Simulation summary

KBr [Pm-3m]; PBE; average volume per atom 32.7 Å³ per atom [expt.: KBr (Fm-3m): volume = 35.94 Å³/atom (diffraction)]
K [Fm$\bar{3}$m, cubic]; PET-MAD-S 1.6 (machine-learned potential); average volume per atom 76.7 Å³ per atom [expt.: K (Im-3m): volume = 71.77 Å³/atom (66 K, diffraction)]
TcTiH [P4/mmm, tetragonal]; r2SCAN; average volume per atom 10.9 Å³ per atom
CsRuSe2 [C2/c]; r2SCAN; average volume per atom 32.5 Å³ per atom
Li2AuTe2 [P-3m1]; r2SCAN+rVV10; average volume per atom 23.1 Å³ per atom
LuTeCl [P3m1, trigonal]; r2SCAN+rVV10; average volume per atom 30.5 Å³ per atom
ordered Sc$_{0.5}$Al$_{0.5}$N [P4/mmm, tetragonal]; LDA; average volume per atom 9.7 Å³ per atom
elpasolite ScNaK$_{2}$F$_{6}$; PBEsol; average volume per atom 15.1 Å³ per atom [expt.: volume = 15.20 Å³/atom (diffraction)]